Calculated properties

r²SCAN+U run on V₄MgO₈ [No. 5] (remark: without LO-TO splitting) finished: maximum zone-center phonon frequency (no LO-TO splitting) = 696 cm⁻¹
r²SCAN+rVV10 run on ordered MnSe₁.₅S₀.₅ [No. 6] (remark: without LO-TO splitting) finished: maximum zone-center phonon frequency (no LO-TO splitting) = 332 cm⁻¹
PET-OMAD-S (machine-learned potential) run on ordered In₀.₈Al₀.₂Sb [No. 119] (remark: without LO-TO splitting) finished: maximum zone-center phonon frequency (no LO-TO splitting) = 303 cm⁻¹
r²SCAN+rVV10 run on lizardite-2H1 (Mg₃Si₂O₉H₄) (remark: without LO-TO splitting) finished: maximum zone-center phonon frequency (no LO-TO splitting) = 3851 cm⁻¹
vdW-DF3-opt2 run on Ru₂SrO₆ [No. 162], [11̄00], [0001] shear strain component = +1.5% (remark: without LO-TO splitting) finished: maximum zone-center phonon frequency (no LO-TO splitting) = 648 cm⁻¹ [observed: unstrained Ru2SrO6 (layered hexagonal, Ru honeycomb, P-31m): highest zone-centre phonon = 632.5 cm⁻¹ (powder, 300 K, polarized Raman)]
r2SCAN run on antiperovskite AuCa₃N (remark: has imaginary modes; without LO-TO splitting) finished: maximum zone-center phonon frequency (no LO-TO splitting) = 331 cm⁻¹
rVV10 run on Au₂NiF₈ [No. 12] (remark: without LO-TO splitting) finished: maximum zone-center phonon frequency (no LO-TO splitting) = 556 cm⁻¹
HSE12s run on TaIr [P4/mmm] (remark: without LO-TO splitting) finished: maximum zone-center phonon frequency (no LO-TO splitting) = 180 cm⁻¹
PET-OMAD-S (machine-learned potential) run on GaTi₂N [No. 166], at 20 GPa (remark: without LO-TO splitting) finished: maximum zone-center phonon frequency (no LO-TO splitting) = 695 cm⁻¹
r²SCAN+rVV10 run on CdI2-type hafnium disulfide (remark: without LO-TO splitting) finished: maximum zone-center phonon frequency (no LO-TO splitting) = 335 cm⁻¹ [observed: highest zone-centre phonon = 340.2 cm⁻¹ (1T, 300 K, Raman scattering)]
r2SCAN run on monoclinic double perovskite strontium yttrium niobate (remark: without LO-TO splitting) finished: maximum zone-center phonon frequency (no LO-TO splitting) = 780 cm⁻¹
r2SCAN run on MgSnS₃O₁₂ [No. 161] (remark: has imaginary modes; without LO-TO splitting) finished: maximum zone-center phonon frequency (no LO-TO splitting) = 1382 cm⁻¹